Crystal	Symmetry	Case	Theory	Remark	Result	measured
La3BO3N2	Pnma	-	r²SCAN	-	mean Bader charge on lanthanum atoms 2.05 e; mean Bader charge on boron atoms 2.20 e; mean Bader charge on oxygen atoms -1.43 e; mean Bader charge on nitrogen atoms -2.02 e	-
As₂Mg₂Zn	P3m1	-	r²SCAN	-	max. longitudinal piezo coefficient e 1.67 C/m2; maximum longitudinal piezoelectric strain coefficient 19.8 pC/N; maximum shear piezoelectric coefficient d 35.0 pC/N; hydrostatic charge coefficient d_h (absolute value) 7.0 pC/N; maximum longitudinal g coefficient 71.5 mV m/N; largest squared electromechanical coupling coefficient for thickness vibration 10.0 %	-
CuNi₂O₈P₂	P2₁/c	-	r²SCAN+U	-	11 component of the elastic stiffness tensor in Voigt notation 170 GPa; 12 component of the elastic stiffness tensor in Voigt notation 70.8 GPa; 13 component of the elastic stiffness tensor in Voigt notation 48.0 GPa; 22 component of the elastic stiffness tensor in Voigt notation 190 GPa; 23 component of the elastic stiffness tensor in Voigt notation 64.6 GPa; 33 component of the elastic stiffness tensor in Voigt notation 233 GPa	-
VPtGa	Cmmm	-	r²SCAN	-	calculated E_g (with SOC) 0.00 eV	-
AuNSr₂	R3m	-	r²SCAN shifted to the HSE06 gap	-	calculated absorption onset relative to the band gap 0.16 eV; direct-transition absorption onset at α = 10 × 10⁴ cm⁻¹ 2.04 eV; direct absorption coefficient at 589 nm 12 per μm; photovoltaic efficiency limit of a 0.5 μm film from direct optical transitions 27.5 %	-
CsFeScTe₃	P2₁/m	-	r²SCAN+rVV10	-	electric field gradient V_zz at Cs -6.25 ×10²¹ V/m²; EFG asymmetry parameter η at the Cs site 0.77; magnitude of the Cs quadrupole coupling constant 0.519 MHz; highest Cs NQR frequency 0.104 MHz; electric field gradient V_zz at Fe -5.23 ×10²¹ V/m²; EFG asymmetry parameter η at the Fe site 0.95	-
spinel Co₂FeS₄	-	at 600 kelvin	r²SCAN	-	third-order force as a percentage of the second-order force for classical thermal displacements 26; percentage contribution of four-phonon processes to the scattering of heat-carrying phonons 9; percentage of κ_lat carried by phonon coherences 5	-
AsSi₃Te₄Y₈(01-12) surface	R-3m	2 Y termination above SiAsTe₂	r²SCAN+rVV10	-	vacuum work function 3.50 eV	-
C₈H₁₆N₂O₈S₂	P-1	at a pressure of 1.5 GPa	HSE06+D3	-	maximum first-shell bond length around hydrogen 1.335 angstrom; volumetric strain -5.707 %	-
ordered PdIn₀.₇₅Ga₀.₂₅	P4/mmm	-	r²SCAN	-	unscreened free-electron (Drude) plasma energy 7.32 eV; lowest principal unscreened plasma frequency 6.70 eV; first (lowest) plasmon energy 12.14 eV; LSPR quality factor −ε′/ε″ (λ = 633 nm) 0.57; total solar absorptance of an opaque surface 30 %; VLT (10 nm film) 43 %	-
ZrIr₂ on AlGaN₂(0001)	-	-	r²SCAN with HSE06 band edges	this method failed its lab check	electron barrier height 1.00 eV; hole barrier height 3.19 eV	-
ordered AgGe₀.₅Si₀.₅Se₂	Pmn2₁	-	r²SCAN + SOC	-	valence-band spin splitting 46 meV; linear-in-k valence-band spin-splitting parameter 1.1 eV Å; spin splitting Δ_CB 0.00 meV	-
CsRhTe₂	R-3m	-	r²SCAN+rVV10	-	effective mass of holes in the a–b plane 1.1 m0; hole mass parallel to the c-axis 0.94 m0	-
Fe₃ScZr₂	P4/mmm	-	r²SCAN	-	D(E_F) 1.04 per eV per atom	-
Bi2ZnO6	P42/mnm	-	r²SCAN	-	electric field gradient V_zz at Bi -12.8 ×10²¹ V/m²; EFG asymmetry parameter η at the Bi site 0.79; magnitude of the Bi quadrupole coupling constant 130 MHz; highest Bi NQR frequency 20.6 MHz; electric field gradient V_zz at Zn 1.72 ×10²¹ V/m²; EFG asymmetry parameter η at the Zn site 0.37	-
delta′-niobium nitride	-	+1.5% [11-20] uniaxial strain	r²SCAN	-	average DOS within approximately ±0.2 eV of the Fermi level 0.183 states/eV per atom; Fermi velocity averaged over the Fermi surface 4.597 10⁵ m/s; elastic strain energy 3.648 meV atom⁻¹; uniaxial tensile stress (negative in compression) 7.384 GPa	-
BeS	P-3m1	-	r²SCAN+D3(BJ)	-	lowest zone-centre optic mode frequency (negative when imaginary) 171.2 1/cm; orientation-averaged phonon thermal conductivity at 300 K 68.27 W/(m K); in-plane (⊥ c) lattice thermal conductivity at 300 K 100.5 W/(m K); orientation-averaged phonon thermal conductivity at 300 K for isotopically pure material 70.00 W/(m K)	-
S₄TaTl₃	I-43m	-	PBE0	-	calculated electronic band gap 3.96 eV	band gap = 2.7 eV (optical absorption edge)
Br₆Li₂RbSb	R-3	(0001) plane strained biaxially by +1.6%, remaining dimensions unchanged	r²SCAN	-	calculated minimum direct energy gap 3.274 eV	-
zirconia(110) (polar orthorhombic hafnia structure) with a titanium(0001) overlayer	-	-	r²SCAN+rVV10	this method failed its lab check	work of separation W_sep 2.69 J/m²; work of adhesion (lesser of the work of separation and twice the metal surface energy) 2.69 J/m²; equilibrium contact angle 83 deg	-
molybdenum(VI) oxide-II	P2₁/m	substitutional P on the Mo site, 1 in every 8 substituted	r²SCAN+rVV10	-	calculated largest energy gap near the Fermi level 1.151 eV; calculated E_LUMO − E_HOMO 1.151 eV	undoped MoO3 (Pnma): optical gap = 3.1 eV (commercial sample, approximate, optical absorption edge)
vanadium(III) oxychloride (VOCl)	-	sheet, +1.2% in-plane biaxial strain	PET-OMat-S (machine-learned potential)	-	elastic strain energy 2.698 meV atom⁻¹; average in-plane stress σ_2D (+ tensile, − compressive) 1.630 N/m	-
single-layer WSSe (S side down) in contact with niobium diselenide	-	-	r²SCAN+rVV10 with HSE06 band edges	this method failed a lab check: a barrier's change between two contacts, against spectra	electron barrier height 1.45 eV; hole barrier height 0.479 eV	-
B₂CIr₂La(110) surface	I4/mmm	half a plane of Ir termination above LaB₂C	r²SCAN	-	surface energy 1.65 J/m²	-
amorphous Hf₀.₅₇Ba₀.₄₃Ox	-	-	r²SCAN+rVV10	a learned potential made the glass	harmonic specific heat at 100 K 0.142 J/g·K; harmonic specific heat at 150 K 0.194 J/g·K; harmonic specific heat at 200 K 0.232 J/g·K; harmonic specific heat at 250 K 0.260 J/g·K; harmonic specific heat at 300 K 0.279 J/g·K; harmonic specific heat at 400 K 0.303 J/g·K	-
Bi₄Se₇Sn	P-3m1	at 300 kelvin	r²SCAN+rVV10	-	third-order force as a percentage of the second-order force for classical thermal displacements 21; percentage contribution of four-phonon processes to the scattering of heat-carrying phonons 7; percentage of κ_lat carried by phonon coherences 17	-
H₈IrKSr₂	P-3m1	193Ir Mössbauer spectrum	r²SCAN	-	Ir Mössbauer isomer shift with respect to iridium metal 0.52 mm/s	-
Ge₂LaRu₂Si₄Y	Amm2	-	r²SCAN	-	ρ_calc 6.292 g/cc; mean nearest-neighbor separation 2.503 angstrom; unit cell dimension a 6.000 angstrom; unit-cell edge length b 5.984 angstrom; unit-cell parameter c 10.11 angstrom; average bond length from La to its 17 closest atoms 3.291 angstrom	-
Y2MgIn9	P4/mmm	-	r²SCAN	-	G-modulus 14.1 GPa; E-modulus 38.9 GPa; transverse contraction ratio 0.38; ρ_calc 6.99 g/cc; incompressibility K 55.1 GPa; A_U 0.60	-
Au₆CrPd	P4/mmm	-	r²SCAN	-	compression modulus 148 GPa	-
YCrAl11	C2/m	-	r²SCAN	-	plasma frequency ω_p 4.06 eV; Fermi velocity v_F (rms) 5.25 ×10⁵ m/s; bulk resistivity × electron mean free path 16.8 ×10⁻¹⁶ Ω m²; minimum plasma frequency 2.66 eV; highest plasma frequency ω_p in any direction 4.66 eV; resistivity × MFP along the best axis 12.9 ×10⁻¹⁶ Ω m²	-
GaPd₅Zr	P4/mmm	-	HSE06	-	volume per atom 16.1 A^3/atom	-